Compound; Space group; System; measured; Method; Remark; Result
C4H12F4O2Se2Sn2; P-1, triclinic; under 1 GPa pressure; -; rVV10; -; reciprocal of the direction-averaged inverse hole effective mass 2.255 m₀
Sr2Ir4Ga3Sn; P-4m2, tetragonal; -; -; r2SCAN; -; "intraband plasma frequency 4.16 eV; root-mean-square Fermi velocity 5.70 ×10⁵ m/s; bulk resistivity × electron mean free path 16.6 ×10⁻¹⁶ Ω m²; lowest Drude plasma frequency 2.79 eV; max. plasma freq. 4.69 eV; electrical resistivity times electron mean free path (ρ·λ) for transport along the best axis 13.1 ×10⁻¹⁶ Ω m²"
Au5Ag; P4/mmm, tetragonal; constrained to the Au5Cu lattice; -; PBEsol; -; minimum optical phonon frequency ω_min at the Γ point (imaginary modes negative) 49.35 cm⁻¹
La4ScTe7; Cm, monoclinic; -; -; r2SCAN+rVV10; -; ρλ along the worst axis 450 ×10⁻¹⁶ Ω m²
YTiO3; Cc, monoclinic; -; YTiO3 (GdFeO3-type perovskite, Pnma): bulk modulus 163 GPa (isothermal, from high-pressure compression); r2SCAN+U; -; B 140 GPa
CsRb3K2Bi2; P3m1, trigonal; -; -; r2SCAN+rVV10; -; "calculated min. direct gap 0.36 eV; bandgap calculated with spin–orbit coupling (SOC) 0.00 eV"
C12H17PS3; P2_1, monoclinic; -; -; r2SCAN+rVV10; -; "mean Bader charge on carbon atoms -0.21 e; mean Bader charge on hydrogen atoms 0.06 e; mean Bader charge on phosphorus atoms 2.60 e; mean Bader charge on sulfur atoms -0.39 e"
La3V2N6; I4/mmm, tetragonal; -; -; r2SCAN; -; "Eliashberg coupling constant λ 0.51; proportion of the total e-ph coupling strength λ carried by the three lowest-lying branches 10 %; superconducting transition temperature 2.2 K; superconducting Tc from anisotropic theory 2.8 K; T_c^McMillan 2.7 K; T_c^AD 2.7 K"
CrMnAs; P4/nmm, tetragonal; -; -; r2SCAN; -; "absorptive part of the interband relative permittivity at 0.5 eV 15; absorptive part of the interband relative permittivity at 0.75 eV 15; absorptive part of the interband relative permittivity at 1 eV 23; absorptive part of the interband relative permittivity at 1.25 eV 22; absorptive part of the interband relative permittivity at 1.5 eV 22; absorptive part of the interband relative permittivity at 2 eV 15"
LuBiO4; P2/c; holes; -; r2SCAN with spin–orbit coupling; The undoped crystal's own electrons and holes change the coefficient by 10 μV/K or more up to 10¹⁹ per cm³ at 900 K, and the second set's often at heavier doping and lower temperature too. Those values, of which some even have their sign reversed, hang on the gap, and on giving electrons and holes the same relaxation time. r2SCAN usually makes a gap too narrow. HSE06 gives these bands a gap of 2.06 eV; "largest ratio of power factor to scattering time at 300 K 15 ×10¹⁰ W/(m K² s); largest ratio of power factor to scattering time at 600 K 30 ×10¹⁰ W/(m K² s); largest ratio of power factor to scattering time at 900 K 36 ×10¹⁰ W/(m K² s)"
NiPt; R-3m, rhombohedral; biaxially strained by +0.75% in the (10-10) plane; unstrained Ni0.5Pt0.5 (alloy, Fm-3m): ordered moment 0.28 μB (for Ni, magnetic diffuse neutron scattering); rev-vdW-DF2; -; "DOS within ~0.2 eV of E_F 1.528 states/eV per atom; mean carrier speed at the Fermi energy 3.208 10⁵ m/s; spin polarization near E_F -64.45 %; largest atomic spin magnetic moment 0.753 μ_B"
LaCrSeO6; P-31c, trigonal; -; -; r2SCAN+U; -; "phonon contribution to the Helmholtz free energy (T = 50 K) 73 meV per atom; phonon contribution to the Helmholtz free energy (T = 100 K) 72 meV per atom; phonon contribution to the Helmholtz free energy (T = 200 K) 64 meV per atom; phonon contribution to the Helmholtz free energy (T = 298 K) 49 meV per atom; phonon contribution to the Helmholtz free energy (T = 600 K) -30 meV per atom; phonon contribution to the Helmholtz free energy (T = 1000 K) -190 meV per atom"
MnFe2PtN; P4/mmm; -; -; r2SCAN with spin–orbit coupling; -; "Pt orbital moment for magnetization along the a axis 0.125 μ_B; N orbital moment for magnetization along the a axis 0.003 μ_B"
MnFeCoPd; I-4m2, tetragonal; -; -; PBEsol; not the ground state; minimum optical phonon frequency ω_min at the Γ point (imaginary modes negative) 155.3 cm⁻¹
Ba2CaAl2As4; C2/m, monoclinic; La substitutional on Ba; -; HSE06; -; "(1+/0) level relative to the valence band maximum 0.82 eV; (1+/0) level's depth below the conduction band minimum 0.01 eV"
NdRhSi3; I4mm, tetragonal; -; -; r2SCAN; -; "Fermi-level DOS projected onto Nd 5d orbitals (per eV per Nd atom) 0.34; Fermi-level DOS projected onto Rh 4d orbitals (per eV per Rh atom) 0.30; Fermi-level DOS projected onto Si 3p orbitals (per eV per Si atom) 0.23"
MgP2; Cmce; -; -; HSE06; -; calculated min. direct gap 1.366 eV
C8H4F3N; P2_1/c, monoclinic; N monovacancy; -; DD-RSH-CAM; -; "(1+/0) level relative to the valence band maximum 1.89 eV; (1+/0) level's depth below the conduction band minimum 4.80 eV; (0/1-) level relative to the valence band maximum 5.88 eV; (0/1-) level's depth below the conduction band minimum 0.81 eV"
Rb2MnCl4F2; I4/mmm, tetragonal; -; -; r2SCAN+U+rVV10; -; electron eff. mass (ab plane) 3.2 m₀
Au3Cu; Pmmn, orthorhombic; -; Au3Cu (phase not stated): formation enthalpy -16.1 kJ/mol, or -0.0417 eV/atom (298 K); PET-OMat-S (machine-learned potential); -; ΔE_f -0.03 eV atom⁻¹
V3S2; I4/mmm, tetragonal; -; -; r2SCAN+rVV10; -; largest sphere-integrated spin magnetic moment 1.29 μ_B
InWO2; C2/m, monoclinic; -; -; r2SCAN+U; -; "nearest-neighbour W–O distance 2.13 angstrom; nearest-neighbour In–O distance 2.31 angstrom"
Ba6Sb2N; Cmce, orthorhombic; -; -; r2SCAN+rVV10; -; number of interstitial electrons per formula unit 0.56
lutetium nickel borocarbide (LuNi2B2C); I4/mmm, tetragonal; -; -; r2SCAN; -; mean atomic volume 10.4 Å3/atom
NaNbS2; P-6m2, hexagonal; (0001)-plane biaxial strain: -3%, cell clamped out of plane; -; HSE06; -; electron effective mass m* 0.46 m₀
SrSnF6; Fm-3m, cubic; -; -; SCAN+rVV10; doubtful; reciprocal of the direction-averaged inverse hole effective mass 6.106 m₀
InGaTe2; P3m1; +1.2% biaxial strain in the (0001) plane; -; rVV10; without LO-TO splitting; highest optical phonon frequency at Γ 224 cm⁻¹
La(CN2)F; Cmcm, orthorhombic; -; -; r2SCAN; -; "hole effective mass along [010] 0.56 m₀; m_h* (∥ c) 0.86 m₀; m_h* (∥ a) 2.4 m₀"
Rb2PdS2; Immm, orthorhombic; -; -; r2SCAN; -; mean atomic volume 26.5 Å3/atom
Zn4B6O12Se; I-43m, cubic; neutral O monovacancy, O-rich conditions; -; r2SCAN; -; "formation energy without structural relaxation 7.03 eV; net magnetic moment change Δμ 0.0 μ_B"
CaAgF4; I4/mcm; -; -; r2SCAN+SOC; -; DOS within ~0.4 eV of E_F 0.443 states/eV per atom
MgMn2S4; Imma, orthorhombic; -; -; HSE06; -; calculated min. direct gap 1.05 eV